With r2SCAN, we obtain for PdAgSn4 in P4/mmm a formation energy per atom of -0.10 eV per atom.
With r2SCAN, we obtain for CsTaOBrCl3 in P1 a formation energy per atom of -2.07 eV per atom.
With r2SCAN, we obtain for TiPd4Al5 in P4/mmm a formation energy per atom of -0.80 eV per atom.
With AM05, we obtain for CaCoF5 in C2/m (remark: doubtful: it includes the strain energy of another functional's geometry) a formation energy per atom of -2.67 eV per atom.
Calculations on W2Nb2Ge3Si5 in P4mm with LDA yield a formation energy per atom of -0.36 eV per atom.
Calculations on CrP4 in C2/c with r²SCAN+D3 yield a formation energy per atom of -0.35 eV per atom.
Calculations on cubic Mg2Si with LAK yield a formation energy per atom of -0.15 eV per atom. Measurements on it find a formation enthalpy of -67 kJ/mol.
With optB88-vdW, we obtain for LaPdZnSi2 in I-4m2 a formation energy per atom of -0.68 eV per atom.
Calculations on Ag6GeO4(SeO4) in I4_1/amd with r2SCAN yield a formation energy per atom of -0.65 eV per atom.
With PET-OMat-S (machine-learned potential), we obtain for TaNiPd in Pmmn a formation energy per atom of -0.37 eV per atom.
Calculations on C22H32N8O10PtS4 in P-1 with r²SCAN+rVV10 yield a formation energy per atom of -0.34 eV per atom.
With r²SCAN+rVV10, we obtain for ZrSnTe4 in P3m1 (remark: doubtful: it includes the strain energy of another functional's geometry) a formation energy per atom of -0.59 eV per atom.
With r2SCAN, we obtain for CdMg3Se4 in Pmm2 a formation energy per atom of -1.29 eV per atom.
Calculations on ZrNbI6 in P-31m with PET-OMat-S (machine-learned potential) (remark: doubtful: it includes the strain energy of another functional's geometry) yield a formation energy per atom of -0.85 eV per atom.
Calculations on IrCu3Al2 in Cmmm with optB88-vdW yield a formation energy per atom of -0.30 eV per atom.
Calculations on Y2PtSe4 in P21/c with r²SCAN+rVV10 yield a formation energy per atom of -1.62 eV per atom.
With r2SCAN, we obtain for RbKCdSn in Amm2 a formation energy per atom of -0.28 eV per atom.
With r2SCAN, we obtain for Ta2PtNiCu2Al2 in P-4m2 a formation energy per atom of -0.36 eV per atom.
With r2SCAN, we obtain for Rb2AuH3 in C2/c a formation energy per atom of -0.25 eV per atom.
With r2SCAN, we obtain for MgPd4Zn2Ga in P4/mmm a formation energy per atom of -0.64 eV per atom.
With r²SCAN+rVV10, we obtain for Zn7CoTe8 in Pmm2 a formation energy per atom of -0.46 eV per atom.
With r²SCAN+D4, we obtain for GeSbTe3 in R3m a formation energy per atom of -0.06 eV per atom.
Calculations on LaYPd5Ge2 in P4/mmm with r2SCAN yield a formation energy per atom of -0.82 eV per atom.
With SevenNet-l3i5 (machine-learned potential), we obtain for TlTaF6 in Fm-3m a formation energy per atom of -3.03 eV per atom.